Calculated properties

We ran r²SCAN on SrAg2P4O12 (P4/nbm) (at 300 K) and found that its median mean free path Λ of thermal energy carriers is 4.6 nm, its v<sub>median</sub> of heat-carrying phonons is 1.9 km s⁻¹ and its τ<sub>median</sub> of heat-conducting phonons is 2.8 ps.
We ran r2SCAN+rVV10 on PHF<sub>2</sub> (P2<sub>1</sub>2<sub>1</sub>2<sub>1</sub>) and found that its E(VB) − E(VB−1) is 0.00 eV.
We ran r²SCAN on LaScW<sub>2</sub>C<sub>3</sub> (Cm) (remark: metallic, and in good metals electrons carry most of the heat) and found that its Pugh's ratio B/G is 1.77, its longitudinal wave velocity is 5.46 km s⁻¹, its shear-wave speed c<sub>s</sub> is 3.10 km s⁻¹, its mean sound velocity v<sub>m</sub> is 3.45 km s⁻¹, its Debye temperature (Θ<sub>D</sub>) is 416 K and its minimum lattice contribution to the thermal conductivity is 1.1 W/m·K.
We ran r²SCAN on LaY<sub>6</sub>Sc<sub>2</sub> (P-62m) and found that its mean atomic volume is 32 A^3/atom.
We ran r2SCAN+rVV10 with HSE06 band edges on a vacancy on the Br sublattice (V<sub>Br</sub>) in ZnBr<sub>2</sub> (I4<sub>1</sub>/acd) (site 32g at 0.01 -0.0 0.88) and found that its free-to-bound emission linewidth at 300 K (hole capture in charge state -1) is 0.48 eV.
When CsLiHgBr<sub>4</sub> (P2<sub>1</sub>/m) is calculated with r2SCAN+rVV10, the mean atomic volume is 32 A^3/atom.
We ran r2SCAN+SOC on electrons in SrBi6V4O20 (P-1) (remark: The electrons are so heavy that they may hop rather than move in bands, which the calculation assumes) and found that its peak thermoelectric power factor per relaxation time at 300 K is 5.3 ×10¹⁰ W/(m K² s) and its peak thermoelectric power factor per relaxation time at 600 K is 4.5 ×10¹⁰ W/(m K² s).
We ran r²SCAN on LaCu<sub>3</sub>Au<sub>2</sub> (P6/mmm) and found that its perceptual lightness L* is 77, its CIELAB red-green coordinate a* is 2, its b* (CIELAB color) is 4 and its colour coordinate C* (CIELAB) is 4.
When Ti<sub>5</sub>S<sub>2</sub> (C2/c) is calculated with r²SCAN, the elastic stiffness constant C<sub>44</sub> is 75.1 GPa, the elastic stiffness constant C<sub>55</sub> is 65.1 GPa, the elastic stiffness constant C<sub>66</sub> is 53.9 GPa, the elastic stiffness constant C<sub>15</sub> is -1.5 GPa, the elastic stiffness constant C<sub>25</sub> is 11.3 GPa and the elastic stiffness constant C<sub>35</sub> is 2.4 GPa.
When InMnO<sub>3</sub> (P6<sub>3</sub>/mmc) (at 3 GPa) is calculated with SevenNet-l3i5 (machine-learned potential) (remark: without LO-TO splitting), the highest optical phonon frequency at Γ is 652 cm⁻¹. In experiments on InMnO3 (hexagonal ferroelectric P6_3cm, P63cm) at ambient pressure, the highest zone-centre phonon is 680 cm⁻¹ (10 K, polarised Raman spectroscopy).
We ran r²SCAN on MgHgS2 (P3m1) and found that its Fröhlich α for holes is 1.8 and its electron polaron coupling constant α is 0.77.
When CsMgF3 (Pm-3m) is calculated with r²SCAN, the band gap pressure coefficient is 99.4 meV/GPa, the calculated band gap volume deformation potential is -7.25 eV, the calculated direct-gap volume deformation potential a<sub>V</sub> is -7.25 eV and the hydrostatic bulk modulus is 72.9 GPa.